DFT results

According to r²SCAN, Th7Fe3 (P6_3mc) has an energy above hull of 73 meV/atom, a cohesive energy of 5.48 eV/atom, a states at Fermi level of 1.03 per eV per atom, an unenhanced Sommerfeld coefficient of 24.2 mJ/(mol K²), a density of 11.77 g/cm³ and a formation energy with spin-orbit coupling of 0.061 eV/atom. When it is measured, the Sommerfeld coefficient is 52.7 mJ/(mol K²) (by heat capacity, on a polycrystal). According to r²SCAN, FeCo7Ni2 (P-1) has an energy above hull of 59 meV/atom, a cohesive energy of 4.71 eV/atom, a states at Fermi level of 0.86 per eV per atom, an unenhanced Sommerfeld coefficient of 20.3 mJ/(mol K²) and a density of 9.00 g/cm³. At the r²SCAN level, La3Au (Pnma) shows an energy above hull of 17 meV/atom, a cohesive energy of 4.26 eV/atom, a states at Fermi level of 0.91 per eV per atom, an unenhanced Sommerfeld coefficient of 8.60 mJ/(mol K²), a density of 7.54 g/cm³ and a formation energy with spin-orbit coupling of -0.477 eV/atom. According to r²SCAN, Ti2Co2IrPtAl2 (P-4m2) has an energy above hull of 0.0 meV/atom, a cohesive energy of 5.74 eV/atom, a states at Fermi level of 0.35 per eV per atom, an unenhanced Sommerfeld coefficient of 6.48 mJ/(mol K²), a density of 9.92 g/cm³ and a formation energy with spin-orbit coupling of -0.889 eV/atom. According to r2SCAN+rVV10, Ba7Bi3O2 (I4/mmm) has an energy above hull of 17 meV/atom, a cohesive energy of 4.14 eV/atom, a states at Fermi level of 0.38 per eV per atom, an unenhanced Sommerfeld coefficient of 10.7 mJ/(mol K²), a density of 6.44 g/cm³ and a formation energy with spin-orbit coupling of -1.719 eV/atom. According to r²SCAN, TaRh3 (R-3m) has an energy above hull of 16 meV/atom, a cohesive energy of 6.70 eV/atom, a states at Fermi level of 0.50 per eV per atom, an unenhanced Sommerfeld coefficient of 4.68 mJ/(mol K²), a density of 14.09 g/cm³ and a formation energy with spin-orbit coupling of -0.633 eV/atom. At the r²SCAN level, Dy5B2C5 (P4/ncc) shows an energy above hull of 0.0 meV/atom, a states at Fermi level of 0.29 per eV per atom, an unenhanced Sommerfeld coefficient of 8.2 mJ/(mol K²) and a density of 8.37 g/cm³. At the r²SCAN level, MgRh2Zn (P4/mmm) shows an energy above hull of 0.0 meV/atom, a cohesive energy of 3.97 eV/atom, a states at Fermi level of 0.48 per eV per atom, an unenhanced Sommerfeld coefficient of 4.48 mJ/(mol K²) and a density of 8.82 g/cm³. At the r²SCAN level, NbW5 (Cmmm) shows an energy above hull of 0.0 meV/atom, a cohesive energy of 7.76 eV/atom, a states at Fermi level of 0.37 per eV per atom, an unenhanced Sommerfeld coefficient of 5.22 mJ/(mol K²), a density of 17.3 g/cm³ and a formation energy with spin-orbit coupling of -0.043 eV/atom. At the r²SCAN level, Ti3RhZn2 (P4mm) shows an energy above hull of 68 meV/atom, a cohesive energy of 4.15 eV/atom, a states at Fermi level of 0.59 per eV per atom, an unenhanced Sommerfeld coefficient of 8.40 mJ/(mol K²) and a density of 6.87 g/cm³. According to r²SCAN, Co2FeGe (P4/mmm) has an energy above hull of 50 meV/atom, a cohesive energy of 4.65 eV/atom, a states at Fermi level of 0.24 per eV per atom, an unenhanced Sommerfeld coefficient of 2.24 mJ/(mol K²) and a density of 8.77 g/cm³. According to r²SCAN, MnPt2Zn (Pmmm) has an energy above hull of 0.0 meV/atom, a cohesive energy of 4.71 eV/atom, a states at Fermi level of 0.24 per eV per atom, an unenhanced Sommerfeld coefficient of 2.28 mJ/(mol K²), a density of 14.67 g/cm³ and a formation energy with spin-orbit coupling of -0.670 eV/atom. According to r²SCAN, Ti2NbSb (P4/mmm) has an energy above hull of 22 meV/atom, a cohesive energy of 4.98 eV/atom, a states at Fermi level of 0.70 per eV per atom, an unenhanced Sommerfeld coefficient of 6.60 mJ/(mol K²), a density of 7.11 g/cm³ and a formation energy with spin-orbit coupling of -0.394 eV/atom. According to r²SCAN, HfNbRh6 (P4/mmm) has an energy above hull of 0.0 meV/atom, a cohesive energy of 6.37 eV/atom, a states at Fermi level of 0.55 per eV per atom, an unenhanced Sommerfeld coefficient of 10.48 mJ/(mol K²), a density of 12.54 g/cm³ and a formation energy with spin-orbit coupling of -0.688 eV/atom. At the r²SCAN level, BaF (R-3m) shows an energy above hull of 90 meV/atom, a cohesive energy of 4.51 eV/atom, a states at Fermi level of 0.57 per eV per atom, an unenhanced Sommerfeld coefficient of 2.66 mJ/(mol K²) and a density of 4.29 g/cm³. At the r²SCAN level, LiCeSi2 (Pnma) shows an energy above hull of 0.0 meV/atom, a cohesive energy of 4.35 eV/atom, a states at Fermi level of 0.41 per eV per atom, an unenhanced Sommerfeld coefficient of 3.92 mJ/(mol K²) and a density of 4.21 g/cm³.